Computed values

Q: What does r2SCAN give for CsCuC2 (cesium copper carbide) [P4_2/mmc, No. 131]?
A: The static dielectric constant ε0 is 6.8.

Task: estimate the r2SCAN result for 3R-AgScO2.
Answer: average volume per atom 13.8 Å3/atom

When YIn3 (L1_2, Pm-3m) is measured, the band gap is 0 eV (a metal, no gap).
Task: estimate the HSE06 result for the Y-In compound YIn3 [P6_3/mmc, No. 194].
Answer: calculated bandgap 0.00 eV

Q: What does HSE06 give for Tl3InS2 (thallium indium sulfide) [C2/m, No. 12]?
A: The calculated bandgap is 0.00 eV.

Task: estimate the r2SCAN result for the Si(100)/Ru interface.
Answer: interfacial energy σ -0.498 J/m^2

Task: estimate the r²SCAN+U result for Ti3TaO8 [P2].
Answer: D_calc 5.82 g/cm³

Task: estimate the SG4 result for the Ba-Ni-Cu compound BaNiCu [P-6m2, No. 187] (remark: without LO-TO splitting).
Answer: highest phonon wavenumber at q = 0 (without LO–TO splitting) 213 cm-1

Q: What does r²SCAN with HSE06 band edges give for CsCa(N3)3·H2O [P-1, No. 2] (remark: only lower bounds)?
A: The Fermi-level limit for hole doping measured upward from the top of the valence band is 2.99 eV and the depth of the n-type pinning level below EC is 2.09 eV.

Q: What does optPBE-vdW give for ordered Hg0.75Zn0.25Se0.5Te0.5 [R3m, No. 160]?
A: The average volume per atom is 32.4 Å3/atom.

Q: What does PBEsol give for CsRbBr2 [P4/mmm] (on the lattice of CsRbCl2)?
A: The calculated minimum direct band gap is 4.718 eV.

Q: What does r²SCAN+rVV10 give for Y4GaTe2Se [P2/m]?
A: The Ga-site Vzz is 0.93 ×10²¹ V/m², the asymmetry parameter η of the Ga EFG tensor is 0.85, the Ga quadrupolar coupling constant CQ (absolute value) is 3.84 MHz, the highest ν_NQR(Ga) is 2.14 MHz, the Se-site Vzz is -2.27 ×10²¹ V/m² and the asymmetry parameter η of the Se EFG tensor is 0.34.

Q: What does r2SCAN give for MnCoAs2 (manganese cobalt arsenide) [Pnnm, No. 58]?
A: The formation energy is -0.28 eV atom⁻¹.

Task: estimate the r²SCAN+U+rVV10 result for RbNiBr3 (rubidium nickel bromide) [P6_3/mmc, No. 194].
Answer: band-gap shift per unit pressure -34.8 meV/GPa, calculated slope of Eg versus the natural logarithm of volume 0.74 eV, calculated derivative of the smallest direct gap with respect to ln V 0.90 eV, normalized volume derivative of the magnetic moment, (V/M)(dM/dV) 0.06 and K 21.2 GPa

Q: What does PBEsol give for ZnGa2GeN4 [I-42m] (+4.5% biaxial strain in the (001) plane)?
A: The min. optical phonon freq. at Γ (imag. as negative) is 169.8 cm-1, the κl,avg (300 K) is 55.50 W m-1 K-1, the κL perpendicular to c at 300 K is 54.79 W m-1 K-1 and the orientation-averaged phonon thermal conductivity at 300 K for isotopically pure material is 59.38 W m-1 K-1.

Task: estimate the r2SCAN result for the Ba-Eu-Ag compound BaEuAg2 [Pmn2_1, No. 31].
Answer: plasma energy ħω_p 2.62 eV, rms Fermi velocity ⟨v_F²⟩^(1/2) 3.61 ×10⁵ m/s, ρλ 27.7 ×10⁻¹⁶ Ω m², ωp,min 2.43 eV, maximum plasma frequency 2.95 eV and resistivity × MFP along the best axis 22.2 ×10⁻¹⁶ Ω m²

Q: What does DD-RSH-CAM give for interstitial Pd in beta-Ga2O3 [C2/m] (remark: further charges may be stable)?
A: The (+2/+4) level relative to the valence band maximum is 2.00 eV, the (+2/+4) level's depth below the conduction band minimum is 3.73 eV, the (+1/+2) level relative to the valence band maximum is 2.99 eV, the (+1/+2) level's depth below the conduction band minimum is 2.74 eV, the (0/+1) level relative to the valence band maximum is 4.07 eV and the (0/+1) level's depth below the conduction band minimum is 1.65 eV.

Q: What does HLE17 give for K2ScSbTe2S2 [P2/m, No. 10] (remark: doubtful)?
A: The hole conductivity effective mass (directional harmonic mean) is 0.465 m_e.

Task: estimate the r²SCAN+rVV10 result for amorphous silicon-nitrogen-hydrogen (42.1 at.% Si, 50.2 at.% N and 7.7 at.% H, density 2.9 g/cm³) (remark: a learned potential made the glass; this method failed its lab check; its conductivities tend to be low).
Answer: κAF at 300 K 1.32 W m-1 K-1 and α(300 K) 0.635 mm²/s

Q: What does DD-RSH-CAM give for Al on Si's site in 8H-SiC [P63mc] (site 2b at 1/3 2/3 0.75) (remark: further charges may be stable)?
A: The spectral width of the emission at T = 300 K (e⁻ capture, initial q = 0) is 0.43 eV.

Task: estimate the HSE06+SOC result for p-type conduction in ordered ZrSe0.5S1.5 [C2/m, No. 12].
Answer: thermoelectric power at 900 K and a carrier density of 1e+18 cm⁻³ 667 μV/K, thermoelectric power at 900 K and a carrier density of 1e+19 cm⁻³ 480 μV/K, thermoelectric power at 900 K and a carrier density of 1e+20 cm⁻³ 288 μV/K and thermoelectric power at 900 K and a carrier density of 1e+21 cm⁻³ 117 μV/K

Task: estimate the PBEsol+DMFT result for VS3 (vanadium sulfide) [P-1, No. 2] (+1.5% shear, axes [100] and [010]).
Answer: largest paramagnetic-state d-shell local moment at long times 0.996 μB, largest unscreened (instantaneous) d-shell local moment 1.929 μB and QP mass enhancement 3.060

Task: estimate the the study of a defect (r²SCAN, against HSE06's band edges) result for a Co dopant on an Al site in ordered Ga0.875Al0.125As [F-43m, No. 216].
Answer: formation energy of the defect with the Fermi level at mid-gap, under growth conditions that favour it 0.86 eV and formation energy of the defect on its preferred site (Fermi level at midgap, most favourable chemical potentials) 0.86 eV

Q: What does r²SCAN+rVV10 give for Ag2SnCl4 (silver tin chloride) [I4_1/amd, No. 141]?
A: The formation energy is -0.86 eV atom⁻¹.

Task: estimate the r²SCAN+rVV10 result for the (100) face of Sn4SbSe7 [Cm, No. 8].
Answer: surface energy σ 0.33 J/m^2

Task: estimate the HSEsol result for ordered Mg0.5Cd0.5S [P-4m2, No. 115].
Answer: average volume per atom 23.4 Å3/atom

Q: What does r2SCAN give for ordered Mg0.75Zn0.25O [Pm-3m, No. 221]?
A: The average volume per atom is 9.4 Å3/atom.

Task: estimate the r2SCAN result for Rh2SbTe3 [Pm, No. 6].
Answer: mean Bader atomic volume of rhodium 18.6 Å^3, mean Bader atomic volume of antimony 24.3 Å^3 and mean Bader atomic volume of tellurium 26.8 Å^3

Q: What does at 0 K, r²SCAN+rVV10 give for NaPrSnS3 (sodium praseodymium tin sulfide) [P3m1, No. 156]?
A: The largest linear electro-optic coefficient at constant strain is 9.86 pm/V, the highest clamped EO figure of merit n³r is 157.2 pm/V and the best-direction ratio of clamped n³r to the dielectric constant along the field is 8.45 pm/V.

Measurements on BiNbO4 (P-1) find a highest zone-centre phonon of 900 cm⁻¹ (powder, Raman scattering at room temperature).
Task: estimate the r2SCAN result for triclinic BiNbO4 (remark: without LO-TO splitting).
Answer: highest phonon wavenumber at q = 0 (without LO–TO splitting) 885 cm-1

Task: estimate the HSE06 result for ZrRuSi (zirconium ruthenium silicide) [Pnma, No. 62].
Answer: near-Fermi-level density of states (DOS, window half-width ≈ 0.4 eV) 0.229 states/eV per atom and relative energy vs. the P-62m polymorph -6.55 meV/atom

Task: estimate the r2SCAN result for the Ho-Co-In compound Ho8CoIn3 [P6_3mc, No. 186] (remark: 4f moments left out).
Answer: normalized volume derivative of the magnetic moment, (V/M)(dM/dV) 5.16 and K 56.4 GPa

Task: estimate the r2SCAN result for BaMnO2Se [Cmcm, No. 63].
Answer: O rms displacement from equilibrium along a, ⟨u_a²⟩^(1/2), at 298 K 0.081 angstrom, rms displacement of O along the b axis at 298 K 0.142 angstrom, u_rms of O along c at 298 K 0.090 angstrom, Se rms displacement from equilibrium along a, ⟨u_a²⟩^(1/2), at 298 K 0.103 angstrom, rms displacement of Se along the b axis at 298 K 0.109 angstrom and u_rms of Se along c at 298 K 0.128 angstrom